Al<sub>4</sub>Mn<sub>3</sub> [C2/m] by DFT (r2SCAN) => largest spin moment within a sphere 3.38 μB
VTiBa<sub>2</sub>O<sub>6</sub> [I4/mmm] by r2SCAN+U => largest spin moment within a sphere 0.78 μB
9R-NiCsF<sub>3</sub> by r2SCAN+U => largest spin moment within a sphere 1.75 μB; vs lab value: NiCsF3 (P63/mmc): ordered moment 2.26 μB (for Ni, neutron diffraction)
Pt<sub>3</sub>RhV<sub>12</sub> [Pmmm] by DFT (r2SCAN) => largest spin moment within a sphere 0.85 μB
Be<sub>3</sub>GdAs<sub>3</sub> [R-3] by DFT (r2SCAN) => largest spin moment within a sphere 7.00 μB
Cs4RbNp3O12 [I4/mmm] by r2SCAN+U => largest spin moment within a sphere 0.89 μB, mean spin splitting in the top 1 eV of filled states 0.018 eV, mean spin splitting in the bottom 1 eV of empty states 0.029 eV, best other order less best altermagnet 0.0 meV per magnetic atom
VAl<sub>3</sub>Mg<sub>2</sub>S<sub>8</sub> [R-3m] by DFT (r2SCAN) => largest spin moment within a sphere 1.73 μB
CuNi [P-6m2] by DFT (r2SCAN) => largest spin moment within a sphere 0.44 μB
Fe4Pt5Ga [P4/mmm] by DFT (r2SCAN) => largest spin moment within a sphere 3.30 μB
GaV [P4/mmm] by DFT (r2SCAN) => largest spin moment within a sphere 1.75 μB
NiSe2O5 [C2/c] by r2SCAN+U => largest spin moment within a sphere 1.72 μB
TlPdUSe3 [Cmcm] by r2SCAN+rVV10 => largest spin moment within a sphere 1.68 μB
Cr<sub>5</sub>As<sub>4</sub> [I4/m] by DFT (r2SCAN) => largest spin moment within a sphere 2.77 μB
Zr2Co12B7 [P-6] by DFT (r2SCAN) => largest spin moment within a sphere 0.91 μB
Sc2Fe2Ga [Immm] by DFT (r2SCAN) => largest spin moment within a sphere 2.20 μB
Al<sub>2</sub>Ir<sub>2</sub>NiVTi<sub>2</sub> [P-4m2] by DFT (r2SCAN) => largest spin moment within a sphere 2.09 μB